Calculated properties

CrTe2 in Cmce by r2SCAN+rVV10 => magnetic moment 0.85 Bohr magnetons per atom [measured: CrTe2 (P-3m1): saturation moment per atom = 0.7 μB (magnetisation)]
Fe15Mn2Sc2 in R-3m by r2SCAN => Sc magnetic moment -0.57 μ_B, Mn magnetic moment 3.57 μ_B
Ti2BN (40-1) surface in Cm by r2SCAN => surface energy σ 2.42 J/m^2
ScY2CaAs4 in P2/m by r2SCAN => unscreened plasma frequency 3.05 eV, rms Fermi velocity ⟨v_F²⟩^(1/2) 4.99 ×10⁵ m/s, resistivity–mean free path product (ρλ) 28.3 ×10⁻¹⁶ Ω m², plasma frequency along the direction where it is lowest 2.87 eV, largest principal plasma frequency 3.19 eV, figure of merit ρλ along the optimal transport axis 26.3 ×10⁻¹⁶ Ω m²